DFT results

DFT (r2SCAN) predicts that Bi1 La2 Na1 O6 (space group P21/c) has a volume of 14.7 Å3/atom.

r²SCAN+rVV10 gives Cl8 Np1 Pb2 Tl1 (space group Pmmm) a volume of 28.5 Å3/atom.

r²SCAN+rVV10 gives Ba3 O1 Pd1 (space group C2/c) a volume of 35.6 Å3/atom.

Measurements on AgAlSe2 (I-42d) find a volume of 23.83 Å³/atom (diffraction). DFT (r2SCAN) predicts that AgAlSe2 (space group P42/m) has a volume of 30.0 Å3/atom.

DFT-PBEsol gives ordered Na0.5Li0.5CaSb0.25As0.25P0.5 (space group Pm) a volume of 25.8 Å3/atom.

WC predicts that Al1 In3 N1 P3 (space group P3m1) has a volume of 21.8 Å3/atom.

DFT (r2SCAN) gives K2 O14 Pu3 Te2 (space group P-1) a volume of 16.9 Å3/atom.

r²SCAN+U gives F5 Mn6 O7 (space group C2) a volume of 10.7 Å3/atom.

DFT (r2SCAN) predicts that Ba4Ir2O9 (space group P-3m1) has a volume of 15.9 Å3/atom.

r²SCAN+rVV10 gives Br1 I4 Rb1 (space group P-1) a volume of 45.5 Å3/atom.

r²SCAN+rVV10 gives Be1 Cu2 Si1 Te4 (space group I-4) a volume of 24.7 Å3/atom.

r²SCAN+rVV10 predicts that As1 In2 Se6 V1 (space group P21/m) has a volume of 24.8 Å3/atom.

DFT (r2SCAN) predicts that Li4Tb3TmSe8 (space group R-3m) has a volume of 23.1 Å3/atom.

DFT-PBEsol predicts that ordered Hf0.5Zr0.5Ag4 (space group C2/m) (+1.2% uniaxial strain along [100]) has a volume of 17.5 Å3/atom.

DFT (r2SCAN) predicts that Ba1 In9 Sr2 (space group R-3m) has a volume of 29.3 Å3/atom.

DFT (r2SCAN) gives Bi2 O6 Zn1 (space group P42/mnm) a volume of 12.8 Å3/atom.